{"formula": "TaNi2Si2", "sg": "I4/mmm, No. 139", "xc": "MACE-MPA-0 (machine-learned potential)", "volume [Å³/atom]": 12.7}
{"formula": "Mg3Ge2O5(OH)4", "sg": "P31m, No. 157", "xc": "r2SCAN+rVV10", "volume [Å³/atom]": 10.4}
{"formula": "CaMnRhP2", "sg": "I-4m2", "xc": "DFT-HSE06", "volume [Å³/atom]": 15.1}
{"formula": "LaGdO3", "sg": "P3m1", "xc": "DFT-r2SCAN", "volume [Å³/atom]": 15.3}
{"formula": "Na2W4O13", "sg": "P-1, No. 2", "xc": "DFT-r2SCAN", "volume [Å³/atom]": 13.8}
{"formula": "ordered Ga0.5Al0.5P0.5As0.5", "sg": "Pmm2, No. 25", "xc": "DFT-HSE06", "volume [Å³/atom]": 21.6}
{"formula": "SrCuHgF6", "sg": "C2, No. 5", "xc": "DFT-r2SCAN", "volume [Å³/atom]": 14.7}
{"formula": "3C-SiC", "sg": "F-43m, No. 216", "measured": "volume = 10.35 Å³/atom (diffraction)", "xc": "r2SCAN+rVV10", "volume [Å³/atom]": 10.3}
{"formula": "RbBaAs", "sg": "P63/mmc, No. 194", "xc": "WC", "volume [Å³/atom]": 33.6}
{"formula": "Ni3Pd2Pt", "sg": "P-1, No. 2", "xc": "DFT-r2SCAN", "volume [Å³/atom]": 13.0}
{"formula": "BaSrO4", "sg": "Cmmm", "xc": "BEEF-vdW", "volume [Å³/atom]": 16.2}
{"formula": "CsRbO2Cl", "sg": "Cm, No. 8", "xc": "DFT-PBEsol", "volume [Å³/atom]": 28.4}
{"formula": "Ti8TaSi15O47N", "sg": "P1, No. 1", "xc": "r2SCANh", "volume [Å³/atom]": 11.7}
{"formula": "La3ZnIn3", "sg": "C2/m, No. 12", "xc": "DFT-r2SCAN", "volume [Å³/atom]": 29.8}
{"formula": "AuCr2SbO4", "sg": "P3, No. 143", "xc": "r2SCAN+U+rVV10", "volume [Å³/atom]": 13.5}
{"formula": "CsAuCl4", "sg": "C2/c, No. 15", "xc": "DFT-HSE06", "volume [Å³/atom]": 34.9}